Simulation summary

Li2CaCoO4 in I-42m was studied in r2SCAN meta-GGA, where its crystal density equals 3.39 g/cm3, its ΔE vs. competing phases equals 93 meV per atom and its cohesive energy Ec equals 4.69 eV per atom.
Within r2SCAN+U, LiMoF₄ in I4₁md, no. 109 is found to have a maximum altermagnetic spin splitting of 0.08 eV, an average altermagnetic (AM) splitting of opposite-spin bands of 0.016 eV and an energy by which the lowest altermagnetic ordering is favored over its best non-AM competitor of 0.5 meV per magnetic atom.
Within HSEsol, monoclinic AlNbO₄ ((001)-plane biaxial strain: -3%) is found to have a calculated band gap Eg of 5.14 eV.
MoMn₄B₂P in I4/mcm, no. 140 was studied in r2SCAN meta-GGA, where its net magnetic moment μ equals 1.21 μ_B/atom.
Within r2SCAN meta-GGA, LaAlSi in I4₁md, no. 109 ((001)-plane biaxial strain: +2%) is found to have a calculated band gap Eg of 0.00 eV.
Within GGA-PBE, SrCl in Fm3̄m, no. 225 is found to have a V/N of 29.3 Å^3/atom.
Ni₂GaAl₂Si in P4̄m2, no. 115 was studied in r2SCAN meta-GGA, where its crystal density equals 5.23 g/cm3, its ΔE vs. competing phases equals 40 meV per atom, its cohesive energy Ec equals 4.46 eV per atom and its total density of states (TDOS) at EF equals 0.35 per eV per atom.
Within GW (G0W0@PBE), Föppl-structure LiO (under 1.5 GPa pressure) is found to have a calculated minimum vertical band gap of 5.358 eV. In experiments on LiO (P63/mmc) at ambient pressure, the optical gap is 3.0 eV (powder, 295 K, UV/Vis diffuse reflectance).
antifluorite Na2Se in Fm-3m (+3% biaxial strain in the (001) plane, other dimensions held) was studied in GGA-PBEsol, where its strain energy Es equals 8.271 meV per atom and its average in-plane stress (σxx + σyy)/2 (tensile > 0) equals 1.615 GPa.
half-Heusler LiZnN was studied in DFT-LDA (remark: without LO-TO splitting), where its highest-frequency Γ mode without LO–TO splitting equals 498 1/cm.
Ac₃Bi₂As in P3̄m1, no. 164 was studied in r2SCAN meta-GGA, where its crystal density equals 8.47 g/cm3, its ΔE vs. competing phases equals 23 meV per atom, its cohesive energy Ec equals 4.44 eV per atom and its total density of states (TDOS) at EF equals 0.027 per eV per atom.
Within r2SCAN meta-GGA, KCu₃S₃ in P6̄2m, no. 189 is found to have a ΔHf of -0.46 eV per atom.
TlV(SO4)2 in C2/m was studied in r2SCAN+U, where its calculated smallest direct band-gap energy Eg,dir equals 1.59 eV.
KAlSiS4 in I222 was studied in HSE06 hybrid DFT, where its calculated band gap Eg equals 4.68 eV.
Within DFT-LDA, a Cd₄HgS₅(112̄0) slab in R3m, no. 160 (d_slab = 6.3 Å) (remark: doubtful: it includes the strain energy of another functional's geometry) is found to have a surface energy σ of 0.51 J/m2.
Ba₂PdO₂I₂ in I4/mmm, no. 139 was studied in GGA-PBE, where its crystal density equals 5.44 g/cm3, its ΔE vs. competing phases equals 69 meV per atom and its cohesive energy Ec equals 3.99 eV per atom.
Within r2SCAN meta-GGA, CaCo₂Si₂ in I4/mmm, no. 139 is found to have a highest Γ-point phonon frequency without LO–TO splitting of 403 1/cm, a wavenumber of the softest optical phonon of 217 1/cm and a phonon ω_rms of 286 1/cm.
Within GGA-PBEsol, GaAlN2 in R3m (-1.6% biaxial strain in the (0001) plane) is found to have an out-of-plane strain normal to (0001) of 0.675 %.
Within r2SCAN meta-GGA, Pd₅InSe in P4/mmm, no. 123 is found to have a net magnetic moment μ of 0.00 μ_B/atom.
Ca₃Au₃Sb₄ in I4̄3d, no. 220 was studied in r2SCAN meta-GGA, where its crystal density equals 7.71 g/cm3, its ΔE vs. competing phases equals 86 meV per atom, its cohesive energy Ec equals 3.41 eV per atom and its total density of states (TDOS) at EF equals 0.54 per eV per atom.
cubic diamond (C) ((001)-plane biaxial strain: +0.8%) was studied in PET-OMat-S (machine-learned potential), where its strain energy Es equals 2.326 meV per atom and its average in-plane stress (σxx + σyy)/2 (tensile > 0) equals 8.308 GPa.
La2Cu2Cd in P4/mbm was studied in GGA-PBE, where its ΔHf equals -0.26 eV per atom.
Within GGA-PBEsol, ReCoB in Pnma, no. 62 is found to have a crystal density of 14.57 g/cm3 and a total density of states (TDOS) at EF of 0.64 per eV per atom.
Within GGA-PBE, Cu₄I₃Cl in P4̄3m, no. 215 is found to have a ΔHf of -0.27 eV per atom.
Within r2SCAN meta-GGA, Ga₃P₂As in I4̄m2, no. 119 (remark: doubtful) is found to have an electron effective mass m* of 0.31 m_0.
K₂GeF₆ in Fm3̄m, no. 225 (start: r²SCAN) was studied in GW (G0W0@r2SCAN), where its calculated band gap Eg equals 11.72 eV.
Within GGA-PBEsol, CaMg2As2 in P-3m1 (+0.75% biaxial strain in the (0001) plane) is found to have an out-of-plane strain normal to (0001) of -0.463 %.
RhPdBe2 in Cmcm was studied in r2SCAN meta-GGA, where its net magnetic moment μ equals 0.00 μ_B/atom.
Within GGA-PBEsol, SnSi₃ in P2/m, no. 10 is found to have a V/N of 23.1 Å^3/atom.
Li2ZnCl4 in Fd-3m was studied in r2SCAN+rVV10, where its crystal density equals 2.73 g/cm3, its ΔE vs. competing phases equals -7 meV per atom and its cohesive energy Ec equals 3.28 eV per atom.
Within r2SCAN meta-GGA, SrPtO₃ in Cmcm, no. 63 is found to have a crystal density of 8.82 g/cm3, a ΔE vs. competing phases of -11 meV per atom and a cohesive energy Ec of 4.92 eV per atom.
Within DFT-LDA, GaAl₂P₃ in I4̄m2, no. 119 is found to have a V/N of 20.1 Å^3/atom.